Simulation summary

YRh4Zn8 [I4/mmm, #139]
functional: r2SCAN
energy above hull: 31 meV/atom
cohesive energy: 3.36 eV/atom
states at Fermi level: 0.32 per eV per atom
unenhanced Sommerfeld coefficient: 9.8 mJ/(mol K²)
density: 8.54 g/cm³

AuPd2In2 [I4mm, #107], using the AuCu2In2 cell parameters
functional: PBEsol+DMFT
electronic heat capacity coefficient γ: 4.220 mJ/(mol K²)

epsilon-FeO(OH) [Pmn21]
functional: r2SCAN+U
isochoric heat capacity (50 K): 4.4 J/(mol K)
isochoric heat capacity (100 K): 19.2 J/(mol K)
isochoric heat capacity (200 K): 46.0 J/(mol K)
isochoric heat capacity (298 K): 60.8 J/(mol K)
isochoric heat capacity (600 K): 80.0 J/(mol K)
isochoric heat capacity (1000 K): 88.4 J/(mol K)
measured: FeO(OH) (Pnma): heat capacity = 73.88 J/(mol K) (powder, 296 K, Debye-Einstein fit to the calorimetric data of Majzlan et al.)

Ba4YMn3O12 [R-3m, #166]
functional: r2SCAN+U
energy above hull: 12 meV/atom
states at Fermi level: 0.55 per eV per atom
unenhanced Sommerfeld coefficient: 25.8 mJ/(mol K²)
density: 5.95 g/cm³

BaLuO2H [P31, #144]
functional: a learned potential, harmonic, at constant volume, without any electrons' part, on a structure that the potential relaxed and DFT didn't
harmonic heat capacity at 298 K by a learned potential: 95.0 J/(mol K)

SrAuIn2 [P21/m]
functional: r2SCAN
energy above hull: 77 meV/atom
cohesive energy: 3.07 eV/atom
states at Fermi level: 0.38 per eV per atom
unenhanced Sommerfeld coefficient: 3.64 mJ/(mol K²)
density: 7.73 g/cm³
formation energy with spin-orbit coupling: -0.572 eV/atom

L12 LaPd3
functional: r2SCAN
isochoric heat capacity (50 K): 48.8 J/(mol K)
isochoric heat capacity (100 K): 81.2 J/(mol K)
isochoric heat capacity (200 K): 94.8 J/(mol K)
isochoric heat capacity (298 K): 97.6 J/(mol K)
isochoric heat capacity (600 K): 99.2 J/(mol K)
isochoric heat capacity (1000 K): 99.6 J/(mol K)

Ag6ZnSb [P-1]
functional: r2SCAN
energy above hull: 105 meV/atom
cohesive energy: 2.57 eV/atom
states at Fermi level: 0.25 per eV per atom
unenhanced Sommerfeld coefficient: 4.80 mJ/(mol K²)
density: 9.22 g/cm³
formation energy with spin-orbit coupling: 0.081 eV/atom

Ni2Rh9Cu [P4/mmm]
functional: r2SCAN
energy above hull: 43 meV/atom
cohesive energy: 5.14 eV/atom
states at Fermi level: 0.95 per eV per atom
unenhanced Sommerfeld coefficient: 26.8 mJ/(mol K²)
density: 11.59 g/cm³

ScMgNiIr [F-43m, #216]
functional: r2SCAN
energy above hull: 67 meV/atom
cohesive energy: 4.96 eV/atom
states at Fermi level: 0.30 per eV per atom
unenhanced Sommerfeld coefficient: 2.84 mJ/(mol K²)
density: 8.72 g/cm³
formation energy with spin-orbit coupling: -0.570 eV/atom

MnFe8 [R-3, #148]
functional: r2SCAN, harmonic
ratio of the lowest phonon gap's upper edge to its lower (1 if there is no gap) by r2SCAN: 1
zero-point energy by r2SCAN: 37.3 meV per atom
vibrational entropy at 298 K by r2SCAN: 252.9 J/(mol K)
harmonic heat capacity per volume at 298 K by r2SCAN: 3.15 MJ/(m³·K)

RhAlCu4 [P4/mmm, #123]
functional: PBEsol+DMFT
electronic heat capacity coefficient γ: 6.714 mJ/(mol K²)

InSnSbSe [R3m, #160]
functional: r2SCAN+rVV10
vibrational entropy (50 K): 36.8 J/(mol K)
vibrational entropy (100 K): 82.8 J/(mol K)
vibrational entropy (200 K): 144.0 J/(mol K)
vibrational entropy (298 K): 182.0 J/(mol K)
vibrational entropy (600 K): 250.8 J/(mol K)
vibrational entropy (1000 K): 301.6 J/(mol K)

RbErO2 [R-3m]
functional: r2SCAN
isochoric heat capacity (50 K): 23.6 J/(mol K)
isochoric heat capacity (100 K): 47.6 J/(mol K)
isochoric heat capacity (200 K): 75.6 J/(mol K)
isochoric heat capacity (298 K): 86.8 J/(mol K)
isochoric heat capacity (600 K): 96.0 J/(mol K)
isochoric heat capacity (1000 K): 98.4 J/(mol K)

diniobium carbide (Nb2C) [P-3m1, #164]
functional: r2SCAN
volume at 300 K: 14.21 Å³/atom
density at 300 K: 7.70 g/cm³
static bulk modulus: 232 GPa
bulk modulus at 0 K: 228 GPa
bulk modulus at 300 K: 226 GPa
heat capacity at constant pressure at 300 K: 60.3 J/(mol K)
measured: density = 7.85 g/cm³ (Mo2C type, x-ray); Nb2C (phase not stated): heat capacity = 14.48 cal/(mol K) (298 K)

Ti3Fe3N [Fd-3m]
functional: r2SCAN
energy above hull: 7 meV/atom
cohesive energy: 5.42 eV/atom
states at Fermi level: 0.47 per eV per atom
unenhanced Sommerfeld coefficient: 7.70 mJ/(mol K²)
density: 6.26 g/cm³

CsK2Ag3Bi2 [R-3m]
functional: r2SCAN+rVV10
isochoric heat capacity (50 K): 130.4 J/(mol K)
isochoric heat capacity (100 K): 175.2 J/(mol K)
isochoric heat capacity (200 K): 192.8 J/(mol K)
isochoric heat capacity (298 K): 196.8 J/(mol K)
isochoric heat capacity (600 K): 198.4 J/(mol K)
isochoric heat capacity (1000 K): 199.2 J/(mol K)

Sr2LaPt [P4/nmm, #129]
functional: r2SCAN
energy above hull: 10 meV/atom
cohesive energy: 3.94 eV/atom
states at Fermi level: 0.69 per eV per atom
unenhanced Sommerfeld coefficient: 6.52 mJ/(mol K²)
density: 5.09 g/cm³
formation energy with spin-orbit coupling: -0.610 eV/atom

TiPt8 [I4/mmm, #139]
functional: r2SCAN
isochoric heat capacity (50 K): 84.6 J/(mol K)
isochoric heat capacity (100 K): 165.6 J/(mol K)
isochoric heat capacity (200 K): 207.0 J/(mol K)
isochoric heat capacity (298 K): 216.0 J/(mol K)
isochoric heat capacity (600 K): 222.3 J/(mol K)
isochoric heat capacity (1000 K): 224.1 J/(mol K)

TaCrNi6 [Pmm2, #25]
functional: PBEsol+DMFT
electronic heat capacity coefficient γ: 41.312 mJ/(mol K²)

ZnNi5 [Cmmm, #65], -3% strain applied along the [100] axis
functional: PBEsol+DMFT
electronic heat capacity coefficient γ: 61.38 mJ/(mol K²)

AgCu2TaS4 [P-42m, #111]
functional: r2SCAN
vibrational entropy (50 K): 39.2 J/(mol K)
vibrational entropy (100 K): 97.6 J/(mol K)
vibrational entropy (200 K): 194.4 J/(mol K)
vibrational entropy (298 K): 263.2 J/(mol K)
vibrational entropy (600 K): 396.0 J/(mol K)
vibrational entropy (1000 K): 496.0 J/(mol K)

C15 SrRh2
functional: r2SCAN
isochoric heat capacity (50 K): 31.5 J/(mol K)
isochoric heat capacity (100 K): 57.9 J/(mol K)
isochoric heat capacity (200 K): 69.9 J/(mol K)
isochoric heat capacity (298 K): 72.6 J/(mol K)
isochoric heat capacity (600 K): 74.4 J/(mol K)
isochoric heat capacity (1000 K): 74.7 J/(mol K)

IrP2O7 [P-1]
functional: r2SCAN
vibrational entropy (50 K): 10 J/(mol K)
vibrational entropy (100 K): 36 J/(mol K)
vibrational entropy (200 K): 94 J/(mol K)
vibrational entropy (298 K): 148 J/(mol K)
vibrational entropy (600 K): 278 J/(mol K)
vibrational entropy (1000 K): 393 J/(mol K)

Co3RhGa4 [Pmmm, #47]
functional: r2SCAN
energy above hull: 15 meV/atom
cohesive energy: 4.18 eV/atom
states at Fermi level: 0.30 per eV per atom
unenhanced Sommerfeld coefficient: 5.60 mJ/(mol K²)
density: 9.49 g/cm³

LaRhSi [P213, #198]
functional: r2SCAN
isochoric heat capacity (50 K): 28.5 J/(mol K)
isochoric heat capacity (100 K): 48.0 J/(mol K)
isochoric heat capacity (200 K): 63.6 J/(mol K)
isochoric heat capacity (298 K): 69.0 J/(mol K)
isochoric heat capacity (600 K): 73.2 J/(mol K)
isochoric heat capacity (1000 K): 74.4 J/(mol K)

Fe4CoGa5 [P4/mmm], -1% biaxial strain in the (001) plane
functional: PBEsol+DMFT
electronic heat capacity coefficient γ: 54.24 mJ/(mol K²)

FeRuSi2 [Pmma]
functional: r2SCAN
energy above hull: 62 meV/atom
cohesive energy: 5.49 eV/atom
states at Fermi level: 0.12 per eV per atom
unenhanced Sommerfeld coefficient: 1.08 mJ/(mol K²)
density: 7.79 g/cm³

SrZrTeO6 [P312, #149]
functional: r2SCAN
vibrational entropy (50 K): 15.3 J/(mol K)
vibrational entropy (100 K): 50.4 J/(mol K)
vibrational entropy (200 K): 120.6 J/(mol K)
vibrational entropy (298 K): 180.9 J/(mol K)
vibrational entropy (600 K): 315.0 J/(mol K)
vibrational entropy (1000 K): 423.9 J/(mol K)

LaYCuAg [P4mm]
functional: r2SCAN
energy above hull: 30 meV/atom
cohesive energy: 3.93 eV/atom
states at Fermi level: 0.72 per eV per atom
unenhanced Sommerfeld coefficient: 6.80 mJ/(mol K²)
density: 6.91 g/cm³

a-(TiO2)0.953(Bi2O3)0.047
functional: r2SCAN+rVV10
remark: a learned potential made the glass
vibrational entropy at 300 K: 2.16 k_B per atom
zero-point energy: 72.5 meV/atom

Na3ScU2S6 [C2/m]
functional: r2SCAN
energy above hull: 15 meV/atom
cohesive energy: 4.82 eV/atom
states at Fermi level: 0.08 per eV per atom
unenhanced Sommerfeld coefficient: 2.3 mJ/(mol K²)
density: 4.77 g/cm³
formation energy with spin-orbit coupling: -1.817 eV/atom